Calculated properties

r²SCAN gives orthorhombic VMn₂B₄ (space group No. 71) a theoretical bandgap of 0.0 eV.

r²SCAN predicts that trigonal SrPtWO₆ (space group No. 149) has a minimum optical phonon frequency ω_min at the Γ point (imaginary modes negative) of 95.35 cm⁻¹, a direction-averaged optical dielectric constant of 4.792, an orientationally averaged refractive index in the long-wavelength limit of 2.189 and a birefringence Δn (ne − no) of -0.568.

r²SCAN predicts that monoclinic CuZnSe₂ (space group No. 8) has an ε″ (interband, 0.5 eV) of 32, an ε″ (interband, 0.75 eV) of 16, an ε″ (interband, 1 eV) of 9.4, an ε″ (interband, 1.25 eV) of 5.6, an ε″ (interband, 1.5 eV) of 2.9 and an ε″ (interband, 2 eV) of 1.1.

r²SCAN + SOC predicts that CoCuAs (space group P4/nmm) has a MAE density of -0.46 MJ/m³, a MAE of -0.11 meV per magnetic atom and a spin magnetization μ₀M of 0.17 T.

r²SCAN+rVV10 with HSE06 band edges predicts that the Ga vacancy in monoclinic Ag₂Ga₂Te₃Se (space group No. 5) (in the growth that favours it most) (remark: further charges may be stable) has a defect formation energy ΔHD,q (q = -1, EF = EV) of 2.42 eV, a defect formation energy ΔHD,q (q = -2, EF = EV) of 2.79 eV and a defect formation energy ΔHD,q (q = -3, EF = EV) of 3.53 eV.

In experiments on Co (P63/mmc), the ordered moment is 1.71 μB (powder, for Co). r²SCAN gives hcp Co (space group P63/mmc) an average DOS within approximately ±0.4 eV of the Fermi level of 0.813 states/eV per atom, a DOS spin polarization near EF of -68.15 % and a largest atomic spin magnetic moment of 1.738 Bohr magnetons.

r²SCAN+rVV10 gives Y2ZrTe4 (space group C2/m) (remark: metallic, and in good metals electrons carry most of the heat) a K/G of 1.77, a longitudinal speed of sound of 3.86 km/s, a shear wave velocity of 2.19 km/s, a Debye-averaged speed of sound of 2.43 km/s, a Debye temperature TD of 231 K and a κL,min of 0.46 W/(m·K).

r²SCAN gives Sr3Pd2Zn4 (space group C2/m) an ε″ (interband, 0.5 eV) of 73, an ε″ (interband, 0.75 eV) of 28, an ε″ (interband, 1 eV) of 18, an ε″ (interband, 1.25 eV) of 16, an ε″ (interband, 1.5 eV) of 14 and an ε″ (interband, 2 eV) of 9.0.

r²SCAN with HSE06 band edges gives Ge vacancy in BaCu2GeS4 (space group P3121) a (0/-2) transition level above the valence band of 1.40 eV and a (0/-2) transition level below the conduction band of 0.99 eV.

r²SCAN predicts that tetragonal Y₂MgZn₃Ga₄ (space group No. 115) has an ε″ (interband, 3 eV) of 18 and an ε″ (interband, 5 eV) of 7.1.

r²SCAN predicts that rhombohedral In₆WO₁₂ (space group No. 148) has a per cent change in a-axis length for a unit-cell volume change of 1 per cent of 0.36 and a linear strain along c (%) per 1% increase in volume of 0.28.

r²SCAN + SOC gives orthorhombic Mg₆Sn₂Si (space group No. 71) (remark: The undoped crystal's own electrons and holes change the coefficient by 10 μV/K or more up to 10¹⁸ per cm³ at 300 K, up to 10¹⁹ at 600 K and up to 10²⁰ at 900 K, and the second set's often at heavier doping and lower temperature too. Those values, of which some even have their sign reversed, hang on the gap, and on giving electrons and holes the same relaxation time. r2SCAN usually makes a gap too narrow. HSE06 gives these bands a gap of 0.26 eV) an undoped a-axis Seebeck coefficient at room temperature of -122 μV K⁻¹, an undoped a-axis Seebeck coefficient at 600 K of -87 μV K⁻¹, an undoped a-axis Seebeck coefficient at 900 K of -79 μV K⁻¹, a thermopower S (undoped, b direction, 300 K) of -30 μV K⁻¹, a thermopower S (undoped, b direction, 600 K) of -109 μV K⁻¹ and a thermopower S (undoped, b direction, 900 K) of -109 μV K⁻¹.

PET-OMat-S (machine-learned potential) gives HfTi5Sn4 (space group P4/m) a volume per atom of 20 Å³ per atom.

PBEsol predicts that rhombohedral InGa₂AlSb₄ (space group No. 160) has an elastic stiffness coefficient c44 of 23.93 GPa, an isotropic Poisson ratio (VRH) of 0.271, a Vickers hardness predicted by an empirical model of 4.005 GPa, a polycrystalline longitudinal sound velocity of 3.997 km/s, a polycrystalline transverse sound velocity of 2.240 km/s and an elastic-constant Debye temperature TD of 238.4 K.

r²SCAN gives tetragonal Rh₆CoNi (space group No. 123) (1 + 1 superlattice) a magnetic moment per atom of 0.3 μB/atom.

When unstrained W (Im-3m) is measured, the volume is 15.85 Å³/atom (diffraction). TM predicts that wolfram (W) (-1.5% uniaxial strain along [110]) has a volume per atom of 16 Å³ per atom.

HSE06 gives the tetragonal V₃Mo₂Pd (110) surface (space group No. 123) (8.7 Å film) (remark: doubtful: it includes the strain energy of another functional's geometry) an E_surf of 2.5 J m⁻².

r²SCAN predicts that Cu6AuGe2 (space group P-62m) has a copper 3d occupation number per atom of 9.8, a copper 3d band centre (filled states only, Fermi level at zero) of -3.28 eV, a gold 5d occupation number per atom of 9.7, a gold 5d band centre (filled states only, Fermi level at zero) of -5.10 eV, a germanium 4s occupation number per atom of 1.6 and a germanium 4s band centre (filled states only, Fermi level at zero) of -9.03 eV.

r²SCAN + SOC predicts that hole-type charge carriers in monoclinic GaF₂ (space group No. 15) has a thermopower at 900 K for a doping level of 1e+18 cm⁻³ of 732 μV K⁻¹, a thermopower at 900 K for a doping level of 1e+19 cm⁻³ of 534 μV K⁻¹, a thermopower at 900 K for a doping level of 1e+20 cm⁻³ of 336 μV K⁻¹ and a thermopower at 900 K for a doping level of 1e+21 cm⁻³ of 145 μV K⁻¹.

r²SCAN with HSE06 band edges predicts that interstitial In in roquesite (copper indium disulfide) has a (+1/0) donor level above the valence band of 1.18 eV and a donor ionization energy (+1/0) of 0.01 eV.

PET-OMat-S (machine-learned potential) gives trigonal In₅AlN₄P₂ (space group No. 156) a volume per atom of 18 Å³ per atom.

HSE06+D3 predicts that monoclinic C₂H₁₂Ga₂N₂ (space group No. 14) (+1.5% shear strain between [001] and [010]) has a ⟨dNN⟩ of 1.229 angstrom, a min. Ga–1NN distance of 1.569 angstrom and a maximum first-shell bond length around gallium of 1.584 angstrom.

r²SCAN+rVV10 predicts that Tl5Se2Br (space group I4/mcm) has a shear modulus μ of 13.5 GPa, a tensile modulus of 34.8 GPa, a Poisson's ratio ν of 0.29, a crystal density of 8.71 g/cm3, a bulk modulus of 27.6 GPa and a universal anisotropy factor AU of 0.11.

PBEsol+DMFT at 600 K with a fixed double counting predicts that orthorhombic MnPd₃Cu₄ (space group No. 71) has a magnetic-ion character at the poorer band edge in DMFT, set to 0 if gapless or if a wide band determines the gap of 0.00 % and a DMFT average long-lived local moment per Mn atom of 4.02 Bohr magnetons.